Values from experiment

formula, source, unit cell volume
"Mg3Ce (probably Fe3Al type (D0_3), Fm-3m, Z = 4, originally reported as B32 structure)", experimental, "409.8 Å³, or 25.62 Å³ per atom"
"Ba3B6H2O13 (Pc, Z = 2, 298 K, diffraction)", experimental, "554.5 Å³, or 11.55 Å³ per atom"